{"formula": "KFeCl4", "sg": "P21/c, monoclinic", "xc": "MACE-MPA-0 (machine-learned potential)", "remark": "without LO-TO splitting", "ω_max(Γ) [1/cm]": 381}
{"formula": "Ba2RuHgO6", "sg": "Fm-3m, cubic", "xc": "MACE-MPA-0 (machine-learned potential)", "remark": "without LO-TO splitting", "ω_max(Γ) [1/cm]": 672}
{"formula": "Ti3AlC2", "sg": "P63/mmc, hexagonal", "xc": "r2SCAN", "remark": "without LO-TO splitting", "ω_max(Γ) [1/cm]": 673, "measured": "highest zone-centre phonon = 663.2 cm⁻¹ (Raman scattering)"}
{"formula": "ordered In0.5Al0.25Ga0.25Se", "sg": "I-42m, tetragonal", "xc": "r2SCAN", "remark": "without LO-TO splitting", "ω_max(Γ) [1/cm]": 374}